Q: What does r2SCAN give for BaSrZn2 (#160)?
A: The lattice constant a is 4.592 Å, the c-axis lattice parameter is 24.41 Å, the calculated density is 3.975 g/cm^3 and the mean nearest-neighbour distance is 3.004 Å.

Q: What does PBEsol give for RuCo3Ni4Ge4 (#156)?
A: The lattice constant a is 4.012 Å, the c-axis lattice parameter is 10.03 Å, the calculated density is 9.540 g/cm^3 and the mean nearest-neighbour distance is 2.384 Å.

Task: estimate the r2SCAN result for hexagonal WC (P-6m2).
Answer: lattice constant a 2.915 Å and c-axis lattice parameter 2.838 Å
When WC (P-6m2) is measured, a = 2.916, c = 2.844 Å (hexagonal).

Q: What does PBE0 give for SeCl4 (C2/c) (remark: it relaxed far from the starting structure)?
A: The lattice constant a is 18.525 Å, the lattice constant b is 9.972 Å, the c-axis lattice parameter is 18.835 Å and the crystallographic angle β is 123.87 °.

Q: What does r2SCAN give for indium-site tin (SnIn) (site 1 of 6) in In3N2As (#156) (1 in 18)?
A: The lattice constant a is 3.779 Å, the c-axis lattice parameter is 18.78 Å, the ⟨dNN⟩ at the dopant site is 2.132 Å and the change in cell volume per atom is 0.528 %.

Q: What does r2SCAN give for IrGe (#198)?
A: The lattice constant a is 4.887 Å, the calculated density is 15.07 g/cm^3, the mean nearest-neighbour distance is 2.553 Å and the average distance between Ir and its 13 nearest neighbours is 2.815 Å.

Task: estimate the r2SCAN result for titanium-site niobium (NbTi) in TiTaGe (#157) (1 in 9).
Answer: lattice constant a 6.902 Å, c-axis lattice parameter 3.572 Å, ⟨d⟩ from the doped site to its 12 NNs 2.884 Å and change in cell volume per atom 0.607 %

Task: estimate the r2SCAN result for TaCo5Al4 (#123).
Answer: lattice constant a 2.795 Å, c-axis lattice parameter 15.04 Å, calculated density 8.249 g/cm^3, mean nearest-neighbour distance 2.454 Å and shortest interatomic contact 2.426 Å

Q: What does rVV10 give for C8H14O4 (#1) (at 2 GPa)?
A: The lattice constant a is 5.483 Å, the lattice constant b is 5.739 Å, the c-axis lattice parameter is 6.388 Å, the calculated density is 1.527 g/cm^3, the mean nearest-neighbour distance is 1.104 Å and the minimum distance from C to its nearest neighbors is 1.094 Å.

Task: estimate the r2SCAN result for Sn substituting for Mg (next to 3 Ga, 2 Mg and 3 Zn) in Mg10Zn3Ga3 (P-62m) (1 in 20).
Answer: lattice constant a 7.990 Å, c-axis lattice parameter 5.696 Å, ⟨d⟩ from the doped site to its 8 NNs 2.879 Å and change in cell volume per atom 0.863 %

Task: estimate the r2SCAN result for AgHg2GaSe4 (#121).
Answer: lattice constant a 6.093 Å, c-axis lattice parameter 11.71 Å, calculated density 6.837 g/cm^3, mean nearest-neighbour distance 2.517 Å and average distance between Se and its 4 nearest neighbours 2.608 Å

Task: estimate the HSE06 result for Mg2SiS4 (#164) (-2% uniaxial strain along [11-20]).
Answer: lattice constant a 7.380 Å, c-axis lattice parameter 5.951 Å, calculated density 2.462 g/cm^3, mean nearest-neighbour distance 2.254 Å, minimum distance from Mg to its nearest neighbors 2.542 Å and longest Mg bond length in the first coordination shell 2.742 Å

Task: estimate the r2SCAN result for germanium-site indium (InGe) in BaPdSiGe2 (#107) (1 in 10).
Answer: lattice constant a 4.560 Å, c-axis lattice parameter 10.30 Å, ⟨d⟩ from the doped site to its 4 NNs 2.741 Å and change in cell volume per atom 1.664 %

Q: What does r2SCAN+D3(BJ) give for NbW3S7Se (P3m1) (-1.5% biaxial strain in the (0001) plane)?
A: The lattice constant a is 3.178 Å, the c-axis lattice parameter is 24.84 Å, the calculated density is 7.245 g/cm^3, the mean nearest-neighbour distance is 2.421 Å, the minimum distance from S to its nearest neighbors is 2.397 Å and the longest S bond length in the first coordination shell is 2.437 Å.

Q: What does HSE06 give for Sr2CuInO3S (#129)?
A: The lattice constant a is 4.092 Å, the c-axis lattice parameter is 15.55 Å, the calculated density is 5.532 g/cm^3 and the mean nearest-neighbour distance is 2.265 Å.
In the lab, it shows a = 4.092 Å (powder XRD).

Q: What does r2SCAN give for GeSi2 (P-3m1) (at 0.5 GPa)?
A: The lattice constant a is 3.889 Å, the c-axis lattice parameter is 9.515 Å, the calculated density is 3.433 g/cm^3, the mean nearest-neighbour distance is 2.365 Å, the minimum distance from Ge to its nearest neighbors is 2.387 Å and the longest Ge bond length in the first coordination shell is 2.401 Å.

Task: estimate the r2SCAN result for B2 CaPd.
Answer: lattice constant a 3.506 Å, calculated density 5.647 g/cm^3, mean nearest-neighbour distance 3.036 Å and shortest interatomic contact 3.036 Å
When it is measured, a = 3.518 Å (cP2).

Q: What does r2SCAN give for PbCdSn2Sb4 (#82) (-0.8% biaxial strain in the (001) plane)?
A: The lattice constant a is 6.762 Å, the c-axis lattice parameter is 13.24 Å, the calculated density is 5.725 g/cm^3, the mean nearest-neighbour distance is 2.877 Å, the minimum distance from Cd to its nearest neighbors is 2.866 Å and the longest Cd bond length in the first coordination shell is 2.866 Å.

Q: What does r2SCAN give for Sn2GeSi (#5) (-1.2% uniaxial strain along [100])?
A: The lattice constant a is 8.486 Å, the lattice constant b is 8.595 Å, the c-axis lattice parameter is 7.331 Å, the calculated density is 5.109 g/cm^3, the mean nearest-neighbour distance is 2.501 Å and the minimum distance from Si to its nearest neighbors is 2.368 Å.

Q: What does r2SCAN+rVV10 give for Lu5Ge3 (#193)?
A: The lattice constant a is 8.215 Å and the c-axis lattice parameter is 6.151 Å.
In the lab, Lu5Ge3 (P63/mcm) shows a = 8.24, c = 6.17 Å (hexagonal).

Task: estimate the PBEsol result for LaCoGe (#129) (spins alternating (001) planes).
Answer: lattice constant a 4.125 Å, c-axis lattice parameter 6.996 Å, calculated density 7.545 g/cm^3 and mean nearest-neighbour distance 2.595 Å
Measurements on LaCoGe (P4/nmm) find a = 4.194, c = 7.028 Å (diffraction).

Q: What does HSE06 give for Li2Te (#129)?
A: The lattice constant a is 4.268 Å, the c-axis lattice parameter is 6.973 Å, the calculated density is 3.700 g/cm^3 and the mean nearest-neighbour distance is 2.756 Å.
As measured, Li2Te (fluorite, Fm-3m) has a density of 3.39 g/cm³ (X-ray).

Q: What does PBEsol give for MgLaSc2Pt2 (C2/m)?
A: The lattice constant a is 8.133 Å, the lattice constant b is 4.712 Å, the c-axis lattice parameter is 6.645 Å, the calculated density is 8.390 g/cm^3, the mean nearest-neighbour distance is 2.801 Å and the average distance between La and its 14 nearest neighbours is 3.366 Å.

Q: What does r2SCAN give for silicon-site antimony (SbSi) (site 7 of 11) in Si11C3 (#8) (1 in 33)?
A: The lattice constant a is 6.092 Å, the lattice constant b is 3.517 Å, the c-axis lattice parameter is 21.14 Å, the ⟨d⟩ from the doped site to its 4 NNs is 2.485 Å and the change in cell volume per atom is 1.112 %.

Q: What does HSE06 give for B2PAs (#115)?
A: The lattice constant a is 3.284 Å, the c-axis lattice parameter is 4.650 Å, the calculated density is 4.222 g/cm^3, the mean nearest-neighbour distance is 1.996 Å, the minimum distance from As to its nearest neighbors is 2.046 Å and the longest As bond length in the first coordination shell is 2.046 Å.

Q: What does r2SCAN give for ScGa3Al2N6 (#3)?
A: The lattice constant a is 4.497 Å, the lattice constant b is 4.531 Å, the c-axis lattice parameter is 7.175 Å, the calculated density is 4.690 g/cm^3, the mean nearest-neighbour distance is 1.930 Å and the average distance between Sc and its 4 nearest neighbours is 2.065 Å.

Task: estimate the r2SCAN+rVV10 result for arsenic-site silicon (SiAs) in AsOF (#9) (1 in 12).
Answer: lattice constant a 4.539 Å, lattice constant b 9.204 Å, c-axis lattice parameter 4.580 Å, ⟨d⟩ from the doped site to its 3 NNs 1.631 Å and change in cell volume per atom 0.394 %

Task: estimate the HSE06 result for Sn4Si3Ge (#156) (+1.5% biaxial strain in the (0001) plane).
Answer: lattice constant a 4.324 Å, c-axis lattice parameter 13.85 Å, calculated density 4.678 g/cm^3, mean nearest-neighbour distance 2.507 Å, minimum distance from Sn to its nearest neighbors 2.633 Å and longest Sn bond length in the first coordination shell 2.848 Å

Task: estimate the r2SCAN result for Ni3Si (Pm-3m).
Answer: lattice constant a 3.464 Å
In the lab, it shows a = 3.5 Å (L1_2).

Q: What does r2SCAN give for TiMoGe (#62) (-1% uniaxial strain along [010])?
A: The lattice constant a is 6.816 Å, the lattice constant b is 3.364 Å, the c-axis lattice parameter is 8.243 Å, the calculated density is 7.608 g/cm^3, the mean nearest-neighbour distance is 2.564 Å and the minimum distance from Ge to its nearest neighbors is 2.525 Å.

Task: estimate the r2SCAN result for LiCaCoH6 (#216).
Answer: lattice constant a 6.750 Å, calculated density 2.418 g/cm^3, mean nearest-neighbour distance 1.718 Å, minimum distance from Ca to its nearest neighbors 2.392 Å and longest Ca bond length in the first coordination shell 2.392 Å

Q: What does HSE06 give for Pb2MgCdSn2Se6 (#5) (-1% biaxial strain in the (010) plane)?
A: The lattice constant a is 7.242 Å, the lattice constant b is 12.71 Å, the c-axis lattice parameter is 7.244 Å, the calculated density is 6.723 g/cm^3, the mean nearest-neighbour distance is 2.837 Å and the minimum distance from Se to its nearest neighbors is 2.744 Å.